Task: estimate the HSE06 with spin–orbit coupling result for electrons in MoO3 in Cmcm.
Answer: S at carrier concentration 1e+18 cm⁻³ and T = 600 K -536 μV/K, S at carrier concentration 1e+19 cm⁻³ and T = 600 K -339 μV/K, S at carrier concentration 1e+20 cm⁻³ and T = 600 K -154 μV/K and S at carrier concentration 1e+21 cm⁻³ and T = 600 K -36 μV/K

Q: What does r²SCAN+rVV10 with HSE06 band edges give for RhF$_{3}$(0001) [R$\bar{3}$c] on SnSe(100) [Pnma]?
A: The valence band step from SnSe to RhF$_{3}$ is -1.62 eV and the conduction band step from SnSe to RhF$_{3}$ is 0.604 eV.

Q: What does DFT-r2SCAN give for La2Au2In in P4/mbm?
A: The real part of the relative permittivity at 633 nm is -5.4 and the imaginary permittivity ε″ at 633 nm is 17.

Q: What does DFT-r2SCAN give for Sr$_{2}$Ni$_{3}$ZnGe$_{4}$ in #115?
A: The width of the energy range where the principal components of Re ε differ in sign is 0.00 eV and the mean imaginary part of the interband dielectric function from 800 to 2500 nm is 30.

Q: What does DFT-HSE06 give for Be on the Ge site in BeZnGe$_{2}$As$_{4}$ in #82 (2b (0, 0, 0.5)) (remark: further charges may be stable)?
A: The acceptor ionization energy (0/−) is 0.03 eV, the E$_{c}$ − ε(0/−) is 1.28 eV, the ε(−/2−) − E$_{v}$ is 0.10 eV and the E$_{c}$ − ε(−/2−) is 1.20 eV.

Task: estimate the r²SCAN+rVV10 result for C16H14IN3O2 in P1.
Answer: second-order elastic constant C$_{11}$ 14.3 GPa, second-order elastic constant C$_{12}$ 10.0 GPa, second-order elastic constant C$_{13}$ 8.3 GPa, second-order elastic constant C$_{22}$ 22.5 GPa, second-order elastic constant C$_{23}$ 9.2 GPa and second-order elastic constant C$_{33}$ 37.5 GPa

Q: What does HSE06 with spin–orbit coupling give for holes in BaGeB$_{2}$S$_{6}$ in #1?
A: The S at carrier concentration 1e+18 cm⁻³ and T = 900 K is 793 μV/K, the S at carrier concentration 1e+19 cm⁻³ and T = 900 K is 594 μV/K, the S at carrier concentration 1e+20 cm⁻³ and T = 900 K is 396 μV/K and the S at carrier concentration 1e+21 cm⁻³ and T = 900 K is 196 μV/K.

Q: What does r²SCANh give for Ba2In2O5 in I422?
A: The calculated electronic band gap is 1.05 eV.
Experimentally, Ba2In2O5 (Ima2) has an optical gap of 2.94 eV (at an unstated temperature, by diffuse reflectance spectroscopy, on a polycrystal).

Task: estimate the DFT-r2SCAN result for Ti$_{2}$Ga$_{3}$ in #83.
Answer: vib. free energy (50 K) 35 meV/atom, vib. free energy (100 K) 32 meV/atom, vib. free energy (200 K) 17 meV/atom, vib. free energy (298 K) -9 meV/atom, vib. free energy (600 K) -132 meV/atom and vib. free energy (1000 K) -353 meV/atom

Task: estimate the r²SCAN+U+rVV10 result for Hg$_{3}$VS$_{2}$F$_{6}$ in #12 (calculated at 300 K).
Answer: κ$_{L}$ ∥ a (within one 100 nm grain) 0.80 W/mK, intragranular κ$_{lat}$ along the b axis (grain size 100 nm) 1.1 W/mK and intragrain lattice thermal conductivity along c for a grain size of 100 nm 0.70 W/mK

Q: What does DFT-HSE06 give for an As atom occupying a Ga site in melt-quenched amorphous Ga$_{2}$O$_{3}$ (remark: this method failed its lab check; a learned potential made the glass)?
A: The σ of ε(+2/+1) − E$_{VBM}$ over sites is 0.25 eV, the σ of ε(+1/0) − E$_{VBM}$ over sites is 0.20 eV and the σ of ε(+2/0) − E$_{VBM}$ over sites is 0.14 eV.

Q: What does r²SCAN+SOC give for Ca2Pt2Ge in Fdd2?
A: The density of electronic states g(E) within roughly 0.2 eV on either side of the Fermi level is 0.358 states/eV per atom.

Q: What does HSE06+D3(BJ) give for CH$_{4}$N$_{2}$O in #18 (external pressure of 0.5 GPa)?
A: The min. optical phonon freq. at Γ (imag. as negative) is 106.8 cm⁻¹.

Task: estimate the r²SCAN+U result for MgV(CO3)2 in R-3 (at 300 K).
Answer: force from third-order IFCs as % of that from second-order IFCs at classical thermal displacements 12, percent of heat-carrying phonon scattering due to four-phonon processes 9 and percent of lattice heat conduction due to interband phonon tunneling 1

Q: What does DFT-HSE06 give for FrBa$_{2}$Nb$_{3}$O$_{10}$ in #123?
A: The calculated electronic band gap is 2.75 eV.

Task: estimate the DFT-r2SCAN result for the (110) surface plane of Tl$_{2}$HgSnSe$_{4}$ in #121.
Answer: surface energy γ 0.16 J m-2

Q: What does r²SCAN with spin–orbit coupling give for CdZnF$_{4}$ in #88?
A: The band gap E$_{g}$ including spin-orbit coupling (r2SCAN) is 4.20 eV.

Task: estimate the revPBE+D3 result for Cu2MnAl Heusler alloy in Fm-3m.
Answer: magnetic moment 0.86 μB/atom
Experimentally, Cu2MnAl (Fm-3m) has a saturation moment per atom of 1 μB (extrapolated to 0 K).

Task: estimate the DFT-r2SCAN result for YWN$_{3}$ in #63.
Answer: specific heat capacity at constant volume c$_{V}$ (T = 298 K) 0.289 J/(g K)

Task: estimate the DFT-HSE06 result for the Sn 3d5/2 core level of Y2AuSn in Amm2.
Answer: BE relative to E$_{F}$ 481.67 eV

Q: What does DFT-r2SCAN give for AgIn6Sn2 in C2/m?
A: The shortest Ag–In bond length is 2.81 Å, the shortest Ag–Sn bond length is 2.99 Å and the shortest In–Sn bond length is 3.11 Å.

Q: What does DFT-HSE06 give for Ga on Al's site next to Y on Al's site in wurtzite AlN in P63mc (remark: at or just beyond a band edge in HSE06)?
A: The acceptor ionization energy (0/−) is 5.85 eV and the E$_{c}$ − ε(0/−) is -0.25 eV.

Q: What does r²SCAN+U+rVV10 shifted to the HSE06 gap give for TlPbMnCl$_{6}$ in #1?
A: The n (λ = 589 nm, E at 49° to a) is 1.98, the n (λ = 589 nm, E at 46° to a) is 2.44 and the refractive index at 589 nm for light polarized at 27° to b is 2.59.

Task: estimate the r²SCAN+rVV10 result for Ag$_{3}$ScZrTe$_{5}$ in #11.
Answer: formation enthalpy -0.69 eV atom⁻¹